Simulation summary

Task: estimate the PBEsol result for TlHCl$_{2}$ [R$\bar{3}$m, No. 166] (remark: without LO-TO splitting).
Answer: top optical phonon 857 cm-1

Task: estimate the r2SCAN result for Hg6S2Te3Se [Cm] (remark: without LO-TO splitting).
Answer: top optical phonon 240 cm-1

Q: What does PET-OMAD-S (machine-learned potential) give for Hf$_{5}$CN$_{4}$ [I4/mmm, No. 139] (remark: without LO-TO splitting)?
A: The top optical phonon is 602 cm-1.

Task: estimate the PET-OMat-S+D3(BJ) (machine-learned potential) result for Cs3KLi2P2 [Pm] (remark: without LO-TO splitting).
Answer: top optical phonon 524 cm-1

Task: estimate the r2SCAN result for MAX-phase Ta$_{2}$GaC (remark: without LO-TO splitting).
Answer: top optical phonon 668 cm-1

Q: What does PBEsol give for Ir$_{8}$Li$_{3}$CuGe$_{4}$ [I4/mmm, No. 139] (remark: without LO-TO splitting)?
A: The top optical phonon is 488 cm-1.

Task: estimate the PBEsol result for RbTlPb$_{2}$Cl$_{6}$ [R3, No. 146] (remark: without LO-TO splitting).
Answer: top optical phonon 236 cm-1

Q: What does rVV10 give for C12H12S4 [P21/c] (at 1 GPa) (remark: doubtful: the cell isn't fully relaxed; without LO-TO splitting)?
A: The top optical phonon is 3033 cm-1.

Task: estimate the r2SCAN+D3(BJ) result for SiTe$_{2}$ [P2$_{1}$/c, No. 14] (remark: without LO-TO splitting).
Answer: top optical phonon 399 cm-1

Q: What does HSE06 give for Cd$_{2}$HgZnSe$_{4}$ [Cm, No. 8] (+1.6% biaxial (001) strain at constant perpendicular cell length) (remark: without LO-TO splitting)?
A: The top optical phonon is 189 cm-1.

Task: estimate the r2SCAN result for CuIn$_{2}$SeS$_{3}$ [P1, No. 1] (remark: without LO-TO splitting).
Answer: top optical phonon 313 cm-1

Q: What does r2SCAN give for Pb$_{2}$STe [R$\bar{3}$m, No. 166] (remark: without LO-TO splitting)?
A: The top optical phonon is 166 cm-1.

Task: estimate the PBEsol result for Mg$_{2}$CdZnSe$_{4}$ [P$\bar{4}$m2, No. 115] (remark: without LO-TO splitting).
Answer: top optical phonon 327 cm-1

Q: What does PET-MAD-S 1.6 (machine-learned potential) give for Al$_{2}$AsBi [I$\bar{4}$2d, No. 122] (remark: without LO-TO splitting)?
A: The top optical phonon is 354 cm-1.

Task: estimate the r2SCAN result for CrB$_{4}$ [Pnnm, No. 58] (remark: without LO-TO splitting).
Answer: top optical phonon 950 cm-1

Q: What does SOGGA give for SrPdAs [P$\bar{6}$m2, No. 187] (remark: without LO-TO splitting)?
A: The top optical phonon is 228 cm-1.

Task: estimate the HSE06 result for Cu2InGaS4 [I-4] (+5.4% shear strain between [001] and [110]) (remark: without LO-TO splitting).
Answer: top optical phonon 353 cm-1

Q: What does HSE06 give for LaCu2Si [R-3m] (remark: without LO-TO splitting)?
A: The top optical phonon is 315 cm-1.

Q: What does PBEsol give for HfTiCu [I4mm] (+1.5% uniaxial strain along [100]) (remark: without LO-TO splitting)?
A: The top optical phonon is 245 cm-1.

Task: estimate the PBEsol result for RbF$_{2}$ [I4/mmm, No. 139] (remark: without LO-TO splitting).
Answer: top optical phonon 423 cm-1

Task: estimate the r2SCAN+U result for MnOF [P4$_{1}$2$_{1}$2, No. 92] (remark: without LO-TO splitting).
Answer: top optical phonon 630 cm-1

Task: estimate the PBEsol result for MgIn2GeN4 [I-42m] (-1.5% biaxial strain in the (100) plane, other dimensions held) (remark: without LO-TO splitting).
Answer: top optical phonon 703 cm-1

Q: What does r2SCAN give for CsSbF$_{6}$ [R$\bar{3}$, No. 148] (remark: without LO-TO splitting)?
A: The top optical phonon is 636 cm-1.

Task: estimate the r2SCAN+U+rVV10 result for PaTiI6 [P-31m] (remark: without LO-TO splitting).
Answer: top optical phonon 201 cm-1

Task: estimate the r2SCAN result for Bi2ZnS4 [C2/m] (remark: has imaginary modes; without LO-TO splitting).
Answer: top optical phonon 335 cm-1

Task: estimate the HSE06 result for RuPtAgAl [F-43m] (remark: without LO-TO splitting).
Answer: top optical phonon 250 cm-1

Task: estimate the PET-OMAD-S (machine-learned potential) result for AgAl2RuTi2 [P-6m2] (remark: without LO-TO splitting).
Answer: top optical phonon 340 cm-1

Q: What does SOGGA give for Ti$_{2}$B [R$\bar{3}$m, No. 166] (remark: without LO-TO splitting)?
A: The top optical phonon is 567 cm-1.

Task: estimate the r2SCAN result for sulvanite Cu3NbSe4 [P-43m] (remark: without LO-TO splitting).
Answer: top optical phonon 316 cm-1

Task: estimate the r2SCAN+D3(BJ) result for Rb$_{2}$NbSeCl$_{5}$ [I4mm, No. 107] (under 2 GPa pressure) (remark: without LO-TO splitting).
Answer: top optical phonon 356 cm-1

As measured, unstrained Cu2ZnSnSe4 (I-4) has a highest zone-centre phonon of 236 cm⁻¹ (powder, Raman).
Q: What does r2SCAN give for stannite Cu$_{2}$ZnSnSe$_{4}$ (-2.4% strain along [110], no Poisson relaxation) (remark: without LO-TO splitting)?
A: The top optical phonon is 236 cm-1.

Task: estimate the MACE-MPA-0 (machine-learned potential) result for BaZnInGa$_{2}$ [Imm2, No. 44] (remark: without LO-TO splitting).
Answer: top optical phonon 174 cm-1